When ThCr2Si2-type BaZn2P2 is calculated with r2SCAN meta-GGA, the ΔE_f is -0.82 eV atom⁻¹.
We ran r2SCAN+rVV10 on Pb2ThSi2O8 [R-3m] and found that its frequency of the lowest Γ-point optical mode is -111 cm^-1 and its maximum zone-center phonon frequency with LO-TO splitting is 1038 cm^-1.
When CoNiPd2Sn4 [P2/m] is calculated with r2SCAN meta-GGA, the shear modulus is 40 GPa and the Young's modulus (Y) is 108 GPa.
In experiments on BaGe (Cmcm), a = 5.057, b = 11.942, c = 4.299 Å (diffraction, on the paper's own axes). We ran DFT (PBEsol) on barium monogermanide [Cmcm] and found that its ρ is 5.522 g cm⁻³, its average nearest-neighbor distance ⟨d_NN⟩ is 3.003 Å, its unit-cell parameter a is 4.980 Å, its b-axis lattice constant is 11.96 Å, its lattice constant c is 4.239 Å and its mean bond length between the Ge site and its 2 nearest neighbours is 2.615 Å.
We ran DFT (PBEsol) on NaNS3 [R-3c] and found that its ΔE_f is 0.02 eV atom⁻¹.
When Na2MnTeO6 [P-31c] is calculated with DFT (PBE), the net magnetic moment μ is 0.00 Bohr magnetons per atom.
We ran DFT (PBEsol) on the (100) sodium nitrite surface [Imm2] (film thickness 3.5 Å) and found that its surface energy is 0.16 J/m².
When Pt3Sn (Pm-3m) at ambient pressure is measured, the volume is 16.00 Å³/atom (diffraction). When L12 Pt3Sn (pressurized to 8 GPa) is calculated with DFT (PBE), the volume is 16.3 Å3/atom.
When Rb7Br9 [P2/m] is calculated with r2SCAN+rVV10, the ΔE_f is -1.74 eV atom⁻¹.
We ran PBE+D3(BJ) on a freestanding sheet of NbSSe [P63mc] (thickness of 3 layers) and found that its cleaving energy is 0.56 J/m².
We ran r2SCAN, averaged at 300 K on LuAuO2 [R-3m] and found that its direction-averaged hole mass is 0.68 m0.
When Ba2GaGe3 [P-6m2] is calculated with r2SCAN, for the best-conducting or the mean polarisation, the E_pl of the lowest plasmon mode (best-conducting or average polarization) is 11.50 eV.